Reported measurements

Na2Ni2B12O21 (C2/c, Z = 4, diffraction) | lab-measured | conventional cell volume 1447 Å³, or 9.78 Å³ per atom
Gd2In (P63/mmc, 6 atoms per cell, diffraction) | lab-measured | conventional cell volume 171.4 Å³, or 28.57 Å³ per atom
YbH16C6O11 (P-1, 68 atoms per cell, 100 K, diffraction) | lab-measured | conventional cell volume 607.7 Å³, or 8.94 Å³ per atom
C (Fd-3m, 8 atoms per cell, 293 K, diffraction) | lab-measured | conventional cell volume 45.37 Å³, or 5.67 Å³ per atom
Ca(OH)2 (P-3m1, Z = 1) | lab-measured | conventional cell volume 54.78 Å³, or 10.96 Å³ per atom
K3Fe2O4 (Fddd, Z = 8, diffraction) | lab-measured | conventional cell volume 1168 Å³, or 16.22 Å³ per atom
DyAsRuO (P4/nmm, Z = 2, 295 K, diffraction) | lab-measured | conventional cell volume 129.6 Å³, or 16.20 Å³ per atom
Fe (Im-3m, 2 atoms per cell, 298 K, diffraction) | lab-measured | conventional cell volume 23.55 Å³, or 11.78 Å³ per atom
LaF3 (tysonite, hexagonal, P63/mmc, Z = 2) | lab-measured | conventional cell volume 109.6 Å³, or 13.70 Å³ per atom
VNi3 (D0_22, I4/mmm, Z = 2) | lab-measured | conventional cell volume 90.48 Å³, or 11.31 Å³ per atom
Li3BN2 (I41/amd, Z = 8, powder XRD) | lab-measured | conventional cell volume 450.8 Å³, or 9.39 Å³ per atom
CoYC (P42/mmc, 6 atoms per cell) | lab-measured | conventional cell volume 91.44 Å³, or 15.24 Å³ per atom
PH5CN2O3 (P-1, 24 atoms per cell, 296 K, diffraction) | lab-measured | conventional cell volume 224.3 Å³, or 9.35 Å³ per atom
Na6MnS4 (P63mc, 22 atoms per cell, diffraction) | lab-measured | conventional cell volume 487.2 Å³, or 22.14 Å³ per atom
C15H14BrNO4 (P1, Z = 1, 150 K, diffraction) | lab-measured | conventional cell volume 342.5 Å³, or 9.79 Å³ per atom
YbB6 (cubic, CsCl type, Pm-3m, Z = 1) | lab-measured | conventional cell volume 71.31 Å³, or 10.19 Å³ per atom